Simulation summary

Q: What does r²SCAN give for KPaTiO₅ (space group C2/c, monoclinic)?
A: The average K Bader charge is 0.86 e, the average Pa Bader charge is 3.02 e, the average Ti Bader charge is 2.24 e and the average O Bader charge is -1.23 e.

Q: What does GGA-PBEsol give for WPt₂ (space group I4/mmm, tetragonal) (on the lattice of TaPt2)?
A: The average DOS within approximately ±0.2 eV of the Fermi level is 0.611 states/eV per atom and the average v_F is 2.192 10⁵ m/s.

Q: What does r2SCAN+rVV10 give for C₆H₁₆GaNO (space group P2₁, monoclinic)?
A: The E_above_hull is 124 meV atom⁻¹, the E_coh per atom is 4.03 eV atom⁻¹ and the mass per unit volume is 1.49 g/cm^3.

Task: estimate the r²SCAN result for GdBiO₃ (space group Cm, monoclinic).
Answer: magnitude of m_s(Gd) with SOC 6.81 μ_B

Q: What does r2SCAN + SOC give for ordered GeSe₀.₇₅S₀.₂₅ (space group P-1, triclinic)?
A: The spin-splitting energy ΔE (VB) is 0.00 meV, the coefficient α of the SOC-induced valence-band spin splitting is 0.00 eV Å, the spin-splitting energy ΔE (CB) is 0.00 meV and the linear spin-splitting coefficient of the conduction band is 0.00 eV Å.

Experiment gives Co21Sn2B6 (Fm-3m) a saturation moment per atom of 0.514 μB (tau (Cr23C6 type), per Co atom, extrapolated to 0 K and infinite field).
Q: What does r²SCAN give for Co21Sn2B6 (space group Fm-3m)?
A: The magnetization M is 0.9 μ_B/atom.

Q: What does r²SCAN give for TiPd6Pt (space group P4/mmm)?
A: The interband contribution to ε_2 at 0.5 eV is 99, the interband contribution to ε_2 at 0.75 eV is 59, the interband contribution to ε_2 at 1 eV is 42, the interband contribution to ε_2 at 1.25 eV is 40, the interband contribution to ε_2 at 1.5 eV is 56 and the interband contribution to ε_2 at 2 eV is 32.

Q: What does r2SCAN + SOC give for p-type transport in half-Heusler TiCoSb (remark: The undoped crystal's own electrons and holes change the coefficient by 10 μV/K or more up to 10¹⁸ per cm³ at 900 K, and the second set's often at heavier doping and lower temperature too. Those values hang on the gap, and on giving electrons and holes the same relaxation time. HSE06 gives these bands a gap of 1.40 eV)?
A: The thermoelectric power (TEP) at 300 K with doping of 1e+18 per cubic centimetre is 690 μV/K, the thermoelectric power (TEP) at 300 K with doping of 1e+19 per cubic centimetre is 492 μV/K, the thermoelectric power (TEP) at 300 K with doping of 1e+20 per cubic centimetre is 303 μV/K and the thermoelectric power (TEP) at 300 K with doping of 1e+21 per cubic centimetre is 157 μV/K.

Q: What does r²SCAN give for Mg₃ZrIr₄ (space group P4/mmm, tetragonal)?
A: The absorption cross section per unit volume of a small sphere in water from 400 to 700 nm is 16 μm²/μm³ and the absorption cross section per unit volume of a small sphere in water from 700 to 1350 nm is 7.0 μm²/μm³.

Measurements on AgSbTe2 (alloy, Fm-3m) find a band gap of 0.3 eV (optical reflectance).
Q: What does HSE give for AgSbTe₂ (space group R-3m, rhombohedral)?
A: The calculated SOC-corrected band gap is 0.00 eV.

Task: estimate the r²SCAN result for MgInSn₄ (space group C2/m, monoclinic).
Answer: ρλ along the worst axis 13.2 ×10⁻¹⁶ Ω m²

Task: estimate the HSE12s result for a (110)-oriented surface of ScCr₂Te₄ (space group C2/m, monoclinic) (11.3 Å film).
Answer: average DOS within approximately ±0.2 eV of the Fermi level 0.149 states/eV per atom, spin polarization near the Fermi level 100 % and largest on-site spin moment 3.825 μ_B

Task: estimate the r2SCAN + SOC result for electrons in La2TeO6 (space group P212121).
Answer: maximum S²σ/τ at 300 K 3.2 ×10¹⁰ W/(m K² s), maximum S²σ/τ at 600 K 7.8 ×10¹⁰ W/(m K² s) and maximum S²σ/τ at 900 K 11 ×10¹⁰ W/(m K² s)

Task: estimate the HSE result for a complex of a Zn dopant on an Al site and an O dopant on a N site in AlN (remark: shallow levels aren't counted).
Answer: most positive stable charge state 1 e and minimum stable charge 0 e

Task: estimate the r²SCAN result for Mg₂AuAl₃ (space group P6₃/mmc, hexagonal).
Answer: Au 5d contribution to N(E_F) in states per eV per Au atom 0.059 and Al 3p contribution to N(E_F) in states per eV per Al atom 0.20

Q: What does r2SCAN with HSE06 band edges give for Co at an interstitial site in GaAs (remark: further charges may be stable)?
A: The N_unpaired (q = +1) is 2.

Task: estimate the r²SCAN result for Y₄Mg₃Cu₂ (space group C2/m, monoclinic).
Answer: unscreened Drude ħω_p 2.34 eV, lowest bare plasma energy over all polarisations 2.07 eV, energy of the lowest plasmon mode 11.76 eV, −ε_1/ε_2 at 633 nm 0.29, solar-weighted absorptance of an optically thick sample 42 % and visible light transmittance of a 10 nm film 32 %

Task: estimate the r2SCAN + SOC result for La2Co2In (space group Immm).
Answer: magnetocrystalline anisotropy constant 0.67 MJ/m³ and magnetocrystalline energy 0.24 meV per magnetic atom

Task: estimate the r2SCAN+rVV10 result for BiInS₃ (space group P2₁/m, monoclinic).
Answer: average vibrational frequency of the bismuth atoms 77 cm^-1, average vibrational frequency of the indium atoms 114 cm^-1 and average vibrational frequency of the sulfur atoms 216 cm^-1

Q: What does r2SCAN with HSE06's shift give for non-crystalline SiAsTeSe (atomic ratio Si:As:Te:Se = 23:11:8:58) (remark: a learned potential made the glass)?
A: The index of refraction (n) for 1550 nm light is 2.287.

Q: What does HSE give for Ge on Zr's site next to a vacancy of Zr in monoclinic ZrO2 (space group P21/c) (remark: the host may rearrange around Ge_Zr–v_Zr(0); the host may rearrange around Ge_Zr–v_Zr(-2))?
A: The trap level E_t − E_v (0/−2) is 1.90 eV and the trap depth E_c − E_t (0/−2) is 3.31 eV.

Task: estimate the r²SCAN result for Zr₂PtAu (space group P2₁/m, monoclinic).
Answer: colour parameter L* 77, CIELAB red-green coordinate a* 0.00, color parameter b* 8 and C* value in CIELAB color space 8

Task: estimate the evGW@r2SCAN result for Na3ClI2 (space group Imm2).
Answer: calculated lowest direct bandgap 7.126 eV

Q: What does r²SCAN give for WMo2N3 (space group P63/mcm)?
A: The magnetization M is 0.0 μ_B/atom.

Task: estimate the HSE result for CuCN₂ (space group P6₃/mmc, hexagonal).
Answer: calculated E_gap 0.0 eV

Task: estimate the PBEsol+U+V result for calcite-type FeBO₃ (element: Fe).
Answer: average Hubbard interaction ⟨U⟩ by the linear-response (LR) method 6.19 eV, mean linear-response V (metal–ligand) 0.97 eV and d-orbital contribution to the valence band maximum from PBEsol+U+V 8 %

Q: What does r2SCAN+rVV10 with HSE06 band edges give for a N dopant on an O site in BaBi₂O₄ (space group C2/m, monoclinic) (site 4i at 0.08 0 0.17, in the growth that favours it most)?
A: The midgap formation energy is 2.98 eV.

Q: What does r2SCAN with HSE06 band edges give for interstitial Cl in UO2Cl2 (space group Pnma) (remark: further charges may be stable)?
A: The trap level E_t − E_v (+3/+1) is 0.05 eV, the trap depth E_c − E_t (+3/+1) is 3.39 eV, the trap level E_t − E_v (+1/−1) is 1.91 eV and the trap depth E_c − E_t (+1/−1) is 1.52 eV.

Task: estimate the r²SCAN result for LiEuTiO₄ (space group Pbcm, orthorhombic).
Answer: modulus of rigidity (G) 52.2 GPa, Young's modulus of elasticity 136 GPa, Poisson's ratio 0.30, mass per unit volume 5.50 g/cm^3 and bulk modulus B 107 GPa

Q: What does r2SCAN and r2SCAN+rVV10 give for BaMgSbF (space group P4/nmm)?
A: The static ε_r is 14.

Q: What does r²SCAN give for a (10-10)-oriented surface of Y₃CoAlS₇ (space group P6₃, hexagonal) (S termination above S and Y)?
A: The surface formation energy is 0.8 J m⁻².

Task: estimate the r2SCAN+U result for CuMgO₂ (space group I4₁/amd, tetragonal).
Answer: Weiss temperature 20 K